According to r2SCAN meta-GGA, Ra₃Ga₃NbSi₂O₁₄ (P321) has a hydrostatic piezoelectric coefficient d_h of 0.0 pC/N, a largest shear component of the piezoelectric tensor d_ij of 13.3 pC/N and a max. thickness-shear k² of 6.2 %.
At the DFT (PBEsol) level, cadmium monosulfide (Cmc2₁) shows a bulk modulus K of 62 GPa. As measured, CdS (P63mc) has a bulk modulus of 62 GPa.
At the r2SCAN linear response, Monte Carlo level, CsVI₃ (P6₃/mmc) (transition: Néel) shows a T_N (linear response) of 43 K. Experiment gives it a Néel temperature of 34.8 K (by neutron scattering).
At the DFT (PBE) level, SrOsSi (P4/nmm) shows a ρ of 6.90 g cm⁻³, an energy relative to the most stable decomposition products of -79 meV atom⁻¹, a crystal binding energy relative to isolated atoms of 5.25 eV atom⁻¹ and a DOS at E_F of 0.44 per eV per atom.
According to HSE06 hybrid DFT, CsLuInF7 (P4mm) has a calculated E_g^dir of 6.88 eV.
At the PBEsol, from the optical spectrum level, Mg₃Pd₃SnSb₂ (I4̄m2) (wavelength: 633, thickness: 10) shows a Drude plasma frequency of 5.82 eV.
At the r2SCAN meta-GGA level, wurtzite ZnS (P63mc) (-3% uniaxial strain along [0001], other dimensions held) shows a m_h* (harmonic average over directions) of 0.454 m_0. In the lab, unstrained ZnS (P63mc) shows a hole mass of 1.4 m_e (along c, top).
According to DFT (PBEsol), Cu2InGaO4 (R-3m) has a bulk modulus K of 145 GPa.
At the DFT (PBE) level, NbSiC₂ (P4̄m2) shows an enthalpy of formation of 0.22 eV atom⁻¹.
At the r2SCAN meta-GGA level, manganese fluosilicate (Fm3̄m) shows an energy relative to the most stable decomposition products of 15 meV atom⁻¹.
At the DFT (PBE) level, ZrTi₂N₃ (I4/mmm) (remark: doubtful: it includes the strain energy of another functional's geometry) shows an enthalpy of formation of -1.73 eV atom⁻¹.
At the r2SCAN meta-GGA level, T2-Ta5SiB2 (I4/mcm) shows a ρ of 14.21 g cm⁻³, an energy relative to the most stable decomposition products of -38 meV atom⁻¹, a crystal binding energy relative to isolated atoms of 7.84 eV atom⁻¹ and a DOS at E_F of 0.30 per eV per atom.
According to HSE06 hybrid DFT, Li₄VO₄F (P1̄) has a calculated band-gap energy of 5.68 eV.
At the r2SCAN meta-GGA level, PdZr₂SeS₃ (Pm) shows an enthalpy of formation of -1.46 eV atom⁻¹.
According to DFT (PBE), Ru₂AlSi (P4/mmm) (1:1 superlattice) (remark: doubtful) has a N(E) within ~0.4 eV of E_F of 0.427 states/eV per atom.
At the r2SCAN meta-GGA level, PtAsBr (P3m1) shows a calculated band-gap energy of 0.00 eV.
At the DFT (PBEsol) level, Ga2NP (R3m) shows a ρ of 4.926 g cm⁻³, an avg. NN distance r_NN of 2.064 Å, a lattice parameter a of 3.510 Å, a cell parameter along the c axis of 17.48 Å and an avg. 1NN shell distance (Ga site) of 2.063 Å.
At the r2SCAN+rVV10 level, Rb₄NaBi₂ (R3̄m) shows a total magnetic moment per atom of 0.00 μ_B/atom.
According to r2SCAN+U, HgNiF₅ (C2/c) has a total magnetic moment per atom of 0.00 μ_B/atom.
According to SCAN, MgCuO2 (P-4m2) has a largest atomic spin magnetic moment of 0.673 μB.
According to r2SCAN meta-GGA, Ba₃W₂O₉ (Cm) (without spin polarization) has a ρ of 7.68 g cm⁻³ and a crystal binding energy relative to isolated atoms of 6.32 eV atom⁻¹.
According to PET-OMat-S (machine-learned potential), Pt2GeSi (P4/mmm) has a lowest zone-center optical phonon frequency (negative if imaginary) of -40.87 cm⁻¹.
According to r2SCAN+D4, BiAlBr₆ (C2/m) has an enthalpy of formation of -1.01 eV atom⁻¹.
At the DFT (PBE) level, L10 NiPd (P4/mmm) shows a total magnetic moment per atom of 0.55 μ_B/atom.
At the r2SCAN meta-GGA level, LiCoTaSe₄ (R3m) shows a volume per atom of 19.1 Å3/atom.
According to r2SCAN+D4, YGeCl₅ (P2₁/m) has an E_exf of 17.6 meV Å⁻².
At the DFT (PBE) level, Se substituting for S in galena (PbS) (Fm-3m) (1 in 16) shows a lattice parameter a of 6.027 Å, an average distance from the impurity site to the 6 nearest atoms of 3.059 Å and a per-atom volume change ΔV/V_0 of 0.680 %.
At the DFT (PBEsol) level, beryllium telluride (F4̄3m) (under uniaxial strain of +0.5% in the [111] direction) shows a calculated band-gap energy of 1.78 eV. Experiment gives unstrained BeTe (F-43m) a band gap of 2.8 eV.
At the DFT (PBE) level, K₂TiS₃ (C2/c) shows a calculated E_g^dir of 1.20 eV.
According to phonons alone in r2SCAN, at 300 K, Li₅Sb (P6/mmm) has an electron MFP at 300 K from r²SCAN of 22.5 nm.
At the DFT (PBEsol) level, Pb₂SnTiO₆ (P4mm) shows a lattice parameter a of 5.614 Å and a cell parameter along the c axis of 4.176 Å.
At the r2SCAN, from the Fermi surface level, rock-salt TiN (Fm-3m) shows a mean free-carrier plasma frequency ω_pl of 7.86 eV. When TiN (Fm-3m) is measured, the plasma energy is 7 eV.